Calculated properties

According to r²SCAN+rVV10, CsK₂CeI₈ (P2/m) has a hull distance of 38 meV atom⁻¹, a cohesive energy per atom of 2.97 eV/atom, a N(EF) of 0.31 per eV per atom, a bare Sommerfeld coefficient of 8.8 mJ/(mol K²), a crystallographic density Dx of 4.45 g/cm³ and an energy of formation including the spin-orbit interaction of -1.409 eV/atom. At the r2SCAN meta-GGA level, V₅Mo₄Pd (P4/mmm) shows a hull distance of 34 meV atom⁻¹, a cohesive energy per atom of 5.12 eV/atom, a N(EF) of 0.75 per eV per atom, a bare Sommerfeld coefficient of 17.7 mJ/(mol K²) and a crystallographic density Dx of 8.61 g/cm³. At the r2SCAN meta-GGA level, Ca₄PdAu (P4/mmm) shows a hull distance of 55 meV atom⁻¹, a cohesive energy per atom of 3.18 eV/atom, a N(EF) of 0.42 per eV per atom, a bare Sommerfeld coefficient of 5.88 mJ/(mol K²), a crystallographic density Dx of 4.29 g/cm³ and an energy of formation including the spin-orbit interaction of -0.550 eV/atom. At the r2SCAN meta-GGA level, V₃Cr₂Mn (P4/mmm) shows a hull distance of 15 meV atom⁻¹, a cohesive energy per atom of 4.10 eV/atom, a N(EF) of 0.71 per eV per atom, a bare Sommerfeld coefficient of 10.08 mJ/(mol K²) and a crystallographic density Dx of 6.78 g/cm³. At the r²SCAN+rVV10 level, Hg3UCl6 (C2/c) shows a hull distance of 40 meV atom⁻¹, a cohesive energy per atom of 2.97 eV/atom, a N(EF) of 0.04 per eV per atom, a bare Sommerfeld coefficient of 0.9 mJ/(mol K²), a crystallographic density Dx of 5.65 g/cm³ and an energy of formation including the spin-orbit interaction of -1.363 eV/atom. According to r2SCAN meta-GGA, Mg₃IrZn₈ (R3m) has a hull distance of 58 meV atom⁻¹, a cohesive energy per atom of 2.19 eV/atom, a N(EF) of 0.22 per eV per atom, a bare Sommerfeld coefficient of 6.2 mJ/(mol K²), a crystallographic density Dx of 7.30 g/cm³ and an energy of formation including the spin-orbit interaction of -0.181 eV/atom. According to r2SCAN meta-GGA, Mg₅WRh₆ (Immm) has a hull distance of 0.0 meV atom⁻¹, a cohesive energy per atom of 4.60 eV/atom, a N(EF) of 0.35 per eV per atom, a bare Sommerfeld coefficient of 9.7 mJ/(mol K²), a crystallographic density Dx of 8.65 g/cm³ and an energy of formation including the spin-orbit interaction of -0.503 eV/atom. According to r2SCAN meta-GGA, Y₃Au₄Al₄ (Immm) has a hull distance of 1 meV atom⁻¹, a cohesive energy per atom of 4.51 eV/atom, a N(EF) of 0.50 per eV per atom, a bare Sommerfeld coefficient of 13.0 mJ/(mol K²), a crystallographic density Dx of 8.77 g/cm³ and an energy of formation including the spin-orbit interaction of -0.878 eV/atom. At the r2SCAN meta-GGA level, Y₃Sc₇Ir₄ (C2/m) shows a hull distance of 107 meV atom⁻¹, a cohesive energy per atom of 5.58 eV/atom, a N(EF) of 1.14 per eV per atom, a bare Sommerfeld coefficient of 37.5 mJ/(mol K²), a crystallographic density Dx of 7.21 g/cm³ and an energy of formation including the spin-orbit interaction of -0.649 eV/atom. At the r2SCAN meta-GGA level, niobium digermanide (NbGe₂) (Fddd) shows a hull distance of 38 meV atom⁻¹, a cohesive energy per atom of 5.02 eV/atom, a N(EF) of 0.34 per eV per atom, a bare Sommerfeld coefficient of 2.40 mJ/(mol K²) and a crystallographic density Dx of 8.08 g/cm³. In experiments on NbGe2 (CrSi2 type, P6222), the density is 8.2 g/cm³ (x-ray density). In experiments on NbGe2 (P6222), the Sommerfeld coefficient is 7.35 mJ/(mol K²) (by heat capacity, on a single crystal). At the r2SCAN meta-GGA level, Au₂ZnGa₂ (P3̄m1) shows a hull distance of 61 meV atom⁻¹, a cohesive energy per atom of 2.97 eV/atom, a N(EF) of 0.24 per eV per atom, a bare Sommerfeld coefficient of 2.85 mJ/(mol K²), a crystallographic density Dx of 11.15 g/cm³ and an energy of formation including the spin-orbit interaction of -0.184 eV/atom. At the r²SCAN+rVV10 level, BiTh4Te3 (P4/mmm) shows a hull distance of 9 meV atom⁻¹, a cohesive energy per atom of 5.57 eV/atom, a N(EF) of 0.53 per eV per atom, a bare Sommerfeld coefficient of 10.00 mJ/(mol K²), a crystallographic density Dx of 10.94 g/cm³ and an energy of formation including the spin-orbit interaction of -1.123 eV/atom. At the r²SCAN+rVV10 level, zinc monoantimonide (ZnSb) (Imm2) shows a hull distance of 39 meV atom⁻¹, a cohesive energy per atom of 2.26 eV/atom, a N(EF) of 0.25 per eV per atom, a bare Sommerfeld coefficient of 1.18 mJ/(mol K²), a crystallographic density Dx of 6.13 g/cm³ and an energy of formation including the spin-orbit interaction of -0.017 eV/atom. Experimentally, ZnSb (Pbca) has a formation enthalpy of -3.6 kcal/mol (298 K). Experimentally, ZnSb (orthorhombic, Pbca) has a density of 6.33 g/cm³ (298 K). According to r2SCAN meta-GGA, Ca₃Rh₂As₂ (Pbcm) has a hull distance of 0.0 meV atom⁻¹, a cohesive energy per atom of 4.31 eV/atom, a N(EF) of 0.25 per eV per atom, a bare Sommerfeld coefficient of 4.06 mJ/(mol K²) and a crystallographic density Dx of 5.37 g/cm³. At the r2SCAN meta-GGA level, MnPt₆Ge (P4/mmm) shows a hull distance of 52 meV atom⁻¹, a cohesive energy per atom of 5.52 eV/atom, a N(EF) of 0.67 per eV per atom, a bare Sommerfeld coefficient of 12.72 mJ/(mol K²), a crystallographic density Dx of 17.84 g/cm³ and an energy of formation including the spin-orbit interaction of -0.343 eV/atom. According to r2SCAN meta-GGA, BaCaGaGeN (P2₁/m) has a hull distance of 61 meV atom⁻¹, a cohesive energy per atom of 3.88 eV/atom, a N(EF) of 0.016 per eV per atom, a bare Sommerfeld coefficient of 0.20 mJ/(mol K²) and a crystallographic density Dx of 4.77 g/cm³. At the r2SCAN meta-GGA level, NbPdCu (P6̄m2) shows a hull distance of 52 meV atom⁻¹, a cohesive energy per atom of 4.98 eV/atom, a N(EF) of 0.78 per eV per atom, a bare Sommerfeld coefficient of 5.52 mJ/(mol K²) and a crystallographic density Dx of 9.90 g/cm³. At the r2SCAN meta-GGA level, Zr2Ni15Zn2 (R-3m) shows a hull distance of 67 meV atom⁻¹, a cohesive energy per atom of 4.61 eV/atom, a N(EF) of 0.82 per eV per atom, a bare Sommerfeld coefficient of 36.5 mJ/(mol K²) and a crystallographic density Dx of 8.70 g/cm³. At the r²SCAN+rVV10 level, Rb₂LiEuI₆ (Fm3̄m) shows a hull distance of 60 meV atom⁻¹, a cohesive energy per atom of 2.93 eV/atom, a N(EF) of 0.65 per eV per atom, a bare Sommerfeld coefficient of 15.4 mJ/(mol K²), a crystallographic density Dx of 4.30 g/cm³ and an energy of formation including the spin-orbit interaction of -1.484 eV/atom. At the r2SCAN meta-GGA level, SrPd₄In₈ (I4/mmm) shows a hull distance of 66 meV atom⁻¹, a cohesive energy per atom of 3.38 eV/atom, a N(EF) of 0.35 per eV per atom, a bare Sommerfeld coefficient of 10.8 mJ/(mol K²) and a crystallographic density Dx of 8.79 g/cm³. According to r2SCAN meta-GGA, Ba₂Cu₂Ga (Immm) has a hull distance of 54 meV atom⁻¹, a cohesive energy per atom of 3.11 eV/atom, a N(EF) of 0.78 per eV per atom, a bare Sommerfeld coefficient of 9.20 mJ/(mol K²) and a crystallographic density Dx of 5.69 g/cm³. According to r2SCAN meta-GGA, CaCu₂In (Pnma) has a hull distance of 96 meV atom⁻¹, a cohesive energy per atom of 3.28 eV/atom, a N(EF) of 0.30 per eV per atom, a bare Sommerfeld coefficient of 2.84 mJ/(mol K²) and a crystallographic density Dx of 5.78 g/cm³. At the r2SCAN meta-GGA level, CaAu4Zn2Al (R-3m) shows a hull distance of 78 meV atom⁻¹, a cohesive energy per atom of 3.23 eV/atom, a N(EF) of 0.32 per eV per atom, a bare Sommerfeld coefficient of 6.00 mJ/(mol K²), a crystallographic density Dx of 11.09 g/cm³ and an energy of formation including the spin-orbit interaction of -0.448 eV/atom. According to r2SCAN meta-GGA, LaMg₇Cu₅ (Imm2) has a hull distance of 49 meV atom⁻¹, a cohesive energy per atom of 2.80 eV/atom, a N(EF) of 0.49 per eV per atom, a bare Sommerfeld coefficient of 15.1 mJ/(mol K²) and a crystallographic density Dx of 4.44 g/cm³. At the r2SCAN meta-GGA level, LiRuAs (P4/nmm) shows a hull distance of 0.0 meV atom⁻¹, a cohesive energy per atom of 4.17 eV/atom, a N(EF) of 0.31 per eV per atom, a bare Sommerfeld coefficient of 2.19 mJ/(mol K²) and a crystallographic density Dx of 6.17 g/cm³. At the r2SCAN meta-GGA level, YScGa₃ (Cmcm) shows a hull distance of 9 meV atom⁻¹, a cohesive energy per atom of 4.06 eV/atom, a N(EF) of 0.44 per eV per atom, a bare Sommerfeld coefficient of 5.25 mJ/(mol K²) and a crystallographic density Dx of 5.54 g/cm³. At the r2SCAN meta-GGA level, Pt6InBi (P4/mmm) shows a hull distance of 44 meV atom⁻¹, a cohesive energy per atom of 5.09 eV/atom, a N(EF) of 0.37 per eV per atom, a bare Sommerfeld coefficient of 6.96 mJ/(mol K²), a crystallographic density Dx of 18.4 g/cm³ and an energy of formation including the spin-orbit interaction of -0.169 eV/atom. At the r2SCAN meta-GGA level, Y3RhPt2 (Cmmm) shows a hull distance of 51 meV atom⁻¹, a cohesive energy per atom of 6.00 eV/atom, a N(EF) of 0.47 per eV per atom, a bare Sommerfeld coefficient of 6.66 mJ/(mol K²), a crystallographic density Dx of 10.14 g/cm³ and an energy of formation including the spin-orbit interaction of -1.116 eV/atom. At the r2SCAN meta-GGA level, Zr₂Au₄Zn₃ (C2/m) shows a hull distance of 57 meV atom⁻¹, a cohesive energy per atom of 3.68 eV/atom, a N(EF) of 0.41 per eV per atom, a bare Sommerfeld coefficient of 8.73 mJ/(mol K²), a crystallographic density Dx of 12.27 g/cm³ and an energy of formation including the spin-orbit interaction of -0.429 eV/atom. At the r2SCAN meta-GGA level, Ni₁₂PtGa₃ (P4/mmm) shows a hull distance of 21 meV atom⁻¹, a cohesive energy per atom of 4.59 eV/atom, a N(EF) of 0.82 per eV per atom, a bare Sommerfeld coefficient of 30.9 mJ/(mol K²), a crystallographic density Dx of 10.19 g/cm³ and an energy of formation including the spin-orbit interaction of -0.217 eV/atom. At the r2SCAN meta-GGA level, Y₅Ir₂Zn (I4/mcm) shows a hull distance of 30 meV atom⁻¹, a cohesive energy per atom of 5.18 eV/atom, a N(EF) of 0.69 per eV per atom, a bare Sommerfeld coefficient of 12.96 mJ/(mol K²), a crystallographic density Dx of 7.52 g/cm³ and an energy of formation including the spin-orbit interaction of -0.636 eV/atom. According to r2SCAN meta-GGA, Mg₃NiIr₂In₃ (P6̄2m) has a hull distance of 73 meV atom⁻¹, a cohesive energy per atom of 3.75 eV/atom, a N(EF) of 0.40 per eV per atom, a bare Sommerfeld coefficient of 8.46 mJ/(mol K²), a crystallographic density Dx of 9.15 g/cm³ and an energy of formation including the spin-orbit interaction of -0.272 eV/atom.